Computed values

Ba₂SrSbO₆ in R3̄ | r2SCAN meta-GGA | Sr quadrupolar coupling constant CQ (absolute value) 21.2 MHz | highest NQR transition frequency for Sr 3.54 MHz | Sb-site Vzz 0.22 ×10²¹ V/m² | electric field gradient asymmetry η at the antimony nucleus 0.00 | Sb quadrupolar coupling constant CQ (absolute value) 2.84 MHz | highest NQR transition frequency for Sb 0.852 MHz
Ti₃WNi₂ in P4/mmm | r2SCAN meta-GGA | plasma energy 4.41 eV | root mean square (RMS) electron velocity on the Fermi surface 3.16 ×10⁵ m/s | interconnect figure of merit ρλ 8.55 ×10⁻¹⁶ Ω m² | ħω_p,min 3.72 eV | Drude plasma energy (maximum over directions) 4.72 eV | product of resistivity and electron mean free path along the most favourable axis 7.03 ×10⁻¹⁶ Ω m²
YRh₃Cu₂ in P6/mmm | r2SCAN meta-GGA | Fermi-level DOS projected onto Y 4d orbitals (per eV per Y atom) 0.20 | Fermi-level DOS projected onto Rh 4d orbitals (per eV per Rh atom) 1.27 | Fermi-level DOS projected onto Cu 3d orbitals (per eV per Cu atom) 0.32
Er₃Ag₃Ga₈ in Immm | r2SCAN meta-GGA | F_vib(50 K) 23 meV/atom | F_vib(100 K) 17 meV/atom | F_vib(200 K) -7 meV/atom | F_vib(298 K) -43 meV/atom | F_vib(600 K) -198 meV/atom | F_vib(1000 K) -463 meV/atom
KCu₃S₂ in P3̄m1 | r2SCAN meta-GGA | lowest zone-centre optic mode frequency (negative when imaginary) 32.21 1/cm | average κL at 300 K 1.225 W/mK | κ_lat ⊥ c at 300 K 1.533 W/mK | lattice thermal conductivity κL along c at 300 K 0.608 W/mK | average lattice thermal conductivity of the isotopically pure crystal at 300 K 1.230 W/mK
hexagonal ZnIn2S4 in P-3m1 | r²SCAN+rVV10 | sulfur 3p band centre (filled states only, valence band top at zero) -2.86 eV
bismuth antimonate in P2₁/c | r2SCAN meta-GGA | Bi-site Vzz 29.3 ×10²¹ V/m² | electric field gradient asymmetry η at the bismuth nucleus 0.50 | Bi quadrupolar coupling constant CQ (absolute value) 299 MHz | highest NQR transition frequency for Bi 48.8 MHz | Sb-site Vzz -16.9 ×10²¹ V/m² | electric field gradient asymmetry η at the antimony nucleus 0.15
Hg₃STe₂ in Cmc2₁, (100)-oriented surface, 6.7 Å film | HSE03 | calculated lowest direct band-gap energy E_dir 1.712 eV
Ga7BN8 in Cm | r2SCAN meta-GGA | heat capacity per unit mass at 300 K 0.444 J/(g K)
Li₂CoW₂O₈ in P1̄ | r²SCAN+U | average volume per atom 10.4 Å^3/atom [expt.: volume = 10.49 Å³/atom (diffraction)]
C₂₀H₂₀N₂O₈Zn in P1̄ | HSE06 hybrid DFT | calculated min. direct gap 2.65 eV | calculated Eg (with SOC) 2.63 eV
Hf2S in P63/mmc | r2SCAN meta-GGA | superconducting transition temperature for μ* = 0.10 0.00 K | superconducting transition temperature for μ* = 0.16 0.00 K